At the r2SCAN level, BaYNb6Cl18 in R3, No. 146 shows an E_hull of 17 meV/atom, an E_coh per atom of 4.45 eV atom⁻¹ and a mass per unit volume of 3.70 g/cm3. According to r2SCAN, ordered GeSe0.75S0.25 in Pmn21, No. 31 has an E_hull of 94 meV/atom, an E_coh per atom of 3.42 eV atom⁻¹ and a mass per unit volume of 5.03 g/cm3. At the r2SCAN+rVV10 level, PtP4F12 in I-43m, No. 217 shows an E_hull of 18 meV/atom, an E_coh per atom of 4.31 eV atom⁻¹, a mass per unit volume of 3.51 g/cm3 and an E_form (SOC) of -2.491 eV atom⁻¹. At the r2SCAN+rVV10 level, Sr3Se2I2 in C2/m, No. 12 shows an E_hull of 61 meV/atom, an E_coh per atom of 4.16 eV atom⁻¹, a mass per unit volume of 4.25 g/cm3 and an E_form (SOC) of -2.128 eV atom⁻¹. According to r2SCAN+U, Na2Co2F7 in C2/m, No. 12 has an E_hull of 9 meV/atom and a mass per unit volume of 3.59 g/cm3. As measured, K4MnCl6 (chloromanganokalite, R-3c) has a density of 2.3 g/cm³. At the r2SCAN+U+rVV10 level, K4MnCl6 in Im-3m, No. 229 shows an E_hull of 65 meV/atom and a mass per unit volume of 2.07 g/cm3. According to r2SCAN+U, Nb3Mo(PO4)6 in R3, No. 146 has an E_hull of 0.0 meV/atom and a mass per unit volume of 3.22 g/cm3. When PtS2 (P-3m1) is measured, the cohesive energy is 4.25 eV per atom (heats of formation), the density is 7.85 g/cm³ (300 K) and the formation enthalpy is -110 kJ/mol (298 K, thermochemical tables). According to r2SCAN, PtS2 in Pnma, No. 62 has an E_hull of 86 meV/atom, an E_coh per atom of 4.23 eV atom⁻¹, a mass per unit volume of 7.69 g/cm3 and an E_form (SOC) of -0.367 eV atom⁻¹. At the r2SCAN+U level, BaCuCoF6 in C2, No. 5 shows an E_hull of 41 meV/atom and a mass per unit volume of 4.43 g/cm3. According to r2SCAN, CaSb2O4 in P42/mbc has an E_hull of 52 meV/atom, an E_coh per atom of 4.62 eV atom⁻¹, a mass per unit volume of 4.40 g/cm3 and an E_form (SOC) of -1.960 eV atom⁻¹. At the r2SCAN+rVV10 level, GeNb2Se4 in P21/c, No. 14 shows an E_hull of 20 meV/atom, an E_coh per atom of 4.90 eV atom⁻¹ and a mass per unit volume of 6.16 g/cm3. At the r2SCAN+U level, Rb2GaWF6 in Fm-3m, No. 225 shows an E_hull of 260 meV/atom and a mass per unit volume of 4.85 g/cm3. At the r2SCAN level, SrLa2ZnO5 in I4/mcm, No. 140 shows an E_hull of 36 meV/atom, an E_coh per atom of 5.86 eV atom⁻¹ and a mass per unit volume of 6.36 g/cm3. According to r2SCAN+rVV10, KTl2Br4 in P2/m, No. 10 has an E_hull of 104 meV/atom, an E_coh per atom of 2.70 eV atom⁻¹, a mass per unit volume of 4.64 g/cm3 and an E_form (SOC) of -1.008 eV atom⁻¹. At the r2SCAN level, BiTiSbO6 in P312, No. 149 shows an E_hull of 27 meV/atom, an E_coh per atom of 5.04 eV atom⁻¹, a mass per unit volume of 6.70 g/cm3 and an E_form (SOC) of -2.026 eV atom⁻¹. At the r2SCAN level, SrYAg in I4mm, No. 107 shows an E_hull of 101 meV/atom, an E_coh per atom of 3.04 eV atom⁻¹ and a mass per unit volume of 4.92 g/cm3.